Calculated properties

HSE06 with spin-orbit coupling where it matters, at 300 K predicts that ZnGe2Se (R3m) has a HSE06 electron DOS mass of 0.48 m_e.

r2SCAN predicts that tetragonal TiCo2Pt (P4/mmm, #123) has an E_f of -0.49 eV/atom.

WC gives B1 TiC (remark: without LO-TO splitting) a highest optical phonon frequency at Γ of 536 cm⁻¹.

r2SCAN gives tetragonal La2Pd5Ge2 (P4/mmm, #123) a shear modulus of 36.0 GPa, an E-modulus of 97.4 GPa, a Poisson's ratio ν of 0.35, a density of 9.21 g/cm3, a hydrostatic bulk modulus of 111 GPa and a universal elastic anisotropy (A_U) of 0.41.

r2SCAN+rVV10 gives monoclinic RaCaCl4 (P2/c, #13) a conduction-band effective mass 9° off the bc-plane normal of 0.41 m_e, an electron effective mass at 9° from the c axis of 0.42 m_e and an electron effective mass along b of 0.43 m_e.

HSE06 predicts that a random alloy of Cu2ZnSi0.25Ge0.75S4 (Pmn21) has a calculated band gap of 1.93 eV.

HSE06 predicts that ZrMnRhGe (F-43m) has a calculated band gap of 0.94 eV.

r2SCAN gives tetragonal SrAg2CuF8 (I-4, #82) an E_f of -2.10 eV/atom.

r2SCAN and r2SCAN+rVV10 predicts that orthorhombic K2GeAs2 (Ibam, #72) has a highest LO frequency of the IR-active modes of 274 cm⁻¹.

PBEsol gives monoclinic MoFe3Co (Cm, #8) a calculated band gap of 0.00 eV.

PBEsol gives Hf2CrN3 (Immm) (-0.75% biaxial strain in the (001) plane) a magnetic moment per atom of 0.35 μ_B/atom.

r2SCAN+rVV10 predicts that cubic YPd3(111) deposited on cubic ZrB12(111) has a separation work of 4.19 J/m2 and a shortest distance across the interface of 2.35 angstrom.

r2SCAN with HSE06 band edges predicts that a vacant P site in tetragonal BaSi2P2 (P42mc, #105) (defect formation energy minimized over growth conditions) has a ΔH_f (E_F = E_VBM + E_g/2) of 1.88 eV.

Measurements on Sr3Ir2O7 (I4/mmm) find a bulk modulus of 157 GPa (298 K, synchrotron powder XRD in diamond anvil cell). r2SCAN gives Sr3Ir2O7 (P2/c) a shear modulus of 53.3 GPa, an E-modulus of 143 GPa, a Poisson's ratio ν of 0.34, a density of 7.94 g/cm3, a hydrostatic bulk modulus of 153 GPa and a universal elastic anisotropy (A_U) of 1.2.

r2SCAN gives Sr2MgPt4Zn3 (P-4m2) a platinum 5d occupation number per atom of 9.4, a DOS-weighted average of E − E_F over occupied Pt 5d states of -3.11 eV, a zinc 3d occupation number per atom of 10 and a DOS-weighted average of E − E_F over occupied Zn 3d states of -7.26 eV.

r2SCAN gives orthorhombic ScPd5Pt6 (Immm, #71) a compression modulus of 216 GPa.

LDA gives Mo replacing Ni in orthorhombic NiSi (Pmmn, #59) (1 in every 16 substituted) (remark: doubtful: it includes the strain energy of another functional's geometry) a substitution energy E_sub of 1.08 eV.

PBEsol predicts that cubic NiPt3Al8 (Pm-3m, #221) (remark: doubtful) has a D(E) averaged from about 0.4 eV below to about 0.4 eV above E_F of 0.359 states/eV per atom.

r2SCAN gives CsRbPbF6 (P312) a Rb quadrupolar coupling magnitude of 17.6 MHz, a maximum rubidium nuclear quadrupole resonance (NQR) frequency of 8.81 MHz, an electric field gradient V_zz at Pb of 5.87 ×10²¹ V/m², a lead electric field gradient (EFG) asymmetry parameter of 0.00, an electric field gradient V_zz at F of 13.3 ×10²¹ V/m² and a fluorine electric field gradient (EFG) asymmetry parameter of 0.05.

r2SCAN predicts that orthorhombic PbAl2Te4 (Pccn, #56) has a calculated band gap of 2.02 eV.

r2SCAN predicts that tetragonal MgMo2Ir3 (P4/mmm, #123) has an unscreened free-electron (Drude) plasma energy of 6.40 eV, a smallest principal Drude plasma energy ħω_p of 5.56 eV, a ħω of the lowest plasmon of 13.41 eV, an α_s (opaque sample) of 34 %, a luminous transmittance T_lum for a 10 nm thin film of 12 % and a spectral width of the hyperbolic regime of 0.00 eV.

r2SCAN+rVV10 predicts that rhombohedral PtBi2Se (R-3m, #166) has a calculated electronic band gap E_g with SOC included of 0.00 eV.

r2SCAN predicts that La3YSc4O12 (Pm) has a highest LO frequency of the IR-active modes of 669 cm⁻¹.

HSE06 predicts that the (011) surface plane of orthorhombic SrIn2Se4 (Fddd, #70) (terminated by 4 Se, with In, In and 2 Sr beneath, from the bulk band edges) has a surface electron affinity χ of 3.99 eV.